Calculated properties

| compound | space group | system | theory | volume [A^3/atom] | experimental value |
|---|---|---|---|---|---|
| cubic Cd₄TeSe₃ | P4̄3m, cubic | - | bond-order (force field) | 29.1 | - |
| SrCo2H7 | Cmmm | - | r²SCAN | 8.1 | - |
| trigonal HfSiC₂ | P3m1, trigonal | (0001) plane strained biaxially by -1.6% | SevenNet-l3i5+D3(BJ) (machine-learned potential) | 13.1 | - |
| hexagonal CsMgCl3 | P63/mmc | - | r²SCAN | 28.6 | - |
| Nb₂InC MAX phase | P6₃/mmc, hexagonal | - | GGA-PBE | 15.9 | - |
| orthorhombic Ga₂S₃ | Imm2, orthorhombic | - | GGA-PBEsol | 21.4 | Ga2S3 (Cc): volume 21.34 Å³/atom (294 K, diffraction) |
| InGa2AlP4 | I-42m | - | PET-OMAD-S (machine-learned potential) | 21.4 | - |
| tetragonal GaAlSb₂ | P4̄m2, tetragonal | - | PET-OMAD-S (machine-learned potential) | 28.8 | - |
| VFeSb | F-43m | at 2 GPa | PET-MAD-S 1.6 (machine-learned potential) | 15.7 | - |
| hexagonal Ti₂CS | P6₃/mmc, hexagonal | 10 GPa | vdW-DF-cx | 11.7 | Ti2CS (P63/mmc) at ambient pressure: volume 12.49 Å³/atom (diffraction) |
| trigonal Ba₂SrI₆ | P3̄, trigonal | - | vdW-DF-cx | 40.3 | - |
| tetragonal LaMnH₃ | P4/mmm, tetragonal | - | r²SCAN | 11.1 | - |